r2SCAN run on CaLa₂CoSn (space group No. 123) finished: elastic constant (C11) = 87.2 GPa, elastic constant (C12) = 37.5 GPa, elastic constant (C13) = 25.2 GPa, elastic constant (C33) = 85.0 GPa, elastic constant (C44) = 30.1 GPa, elastic constant (C66) = 28.0 GPa
r2SCAN+U+rVV10 run on Rb₂WCl₆ (space group No. 12), (20-1)-oriented surface, terminated by RbCl₃ over W finished: outer atoms move out from slab middle (Cl) = 0.01 Å, outer atoms move out from slab middle (Rb) = -0.18 Å
r2SCAN run on BaPt₂GaGe (space group No. 107) finished: unscreened plasma energy of free electrons = 5.07 eV, least unscreened plasma energy over polarisations = 4.11 eV, lowest plasmon = 11.90 eV, plasmonic quality −ε1/ε2 at 633 nm = 0.99, sunlight absorbed by an opaque piece = 41 %, daylight through a 10 nm film = 46 %
r2SCAN run on FeNi5Sb (space group P4/mmm) finished: resistivity times mean free path along worst axis = 41.0 ×10⁻¹⁶ Ω m²
r2SCAN+D3(BJ) run on TiS3 (space group P21/m), +3% shear strain between [010] and [001] (remark: doubtful) finished: hole mass (harmonic mean over directions) = 0.697 m_e; vs experiment: unstrained TiS3 (P21/m): hole mass = 0.37 m_e (along a, nano-ARPES)
SevenNet-0 (machine-learned potential) run on Sc2SnAs (space group R-3m) finished: bulk modulus = 76 GPa
r2SCAN run on Zr3O5 (space group C2/c) finished: density = 5.559 g/cm³, mean distance to the nearest neighbour = 2.092 Å, lattice constant a = 11.01 Å, lattice constant b = 5.377 Å, lattice constant c = 7.795 Å, β of the conventional cell = 113.6 °
r2SCAN run on Ca2Nb2O7 (space group Fd-3m) finished: computed least direct gap = 1.98 eV
r2SCAN+U run on LiUBrF₄ (space group No. 12) finished: electrons per atom (filled shells, U 6d) = 1.3, band centre from the valence band top (filled shells, U 6d) = -4.86 eV, electrons per atom (filled shells, U 5f) = 2.6, band centre from the valence band top (filled shells, U 5f) = -0.97 eV, electrons per atom (filled shells, Br 4p) = 5.3, band centre from the valence band top (filled shells, Br 4p) = -1.76 eV
r2SCAN run on Sr₂Ga₂S₅ (space group No. 61) finished: energy above hull = 7 meV/atom, cohesive energy = 4.28 eV/atom, density = 3.71 g/cm³
r2SCAN run on Mg₂Ti₃O₈ (space group No. 186) finished: computed band gap = 3.17 eV
PBEsol0 run on LiNaMoSe₄ (space group No. 82) finished: computed smallest direct gap = 2.676 eV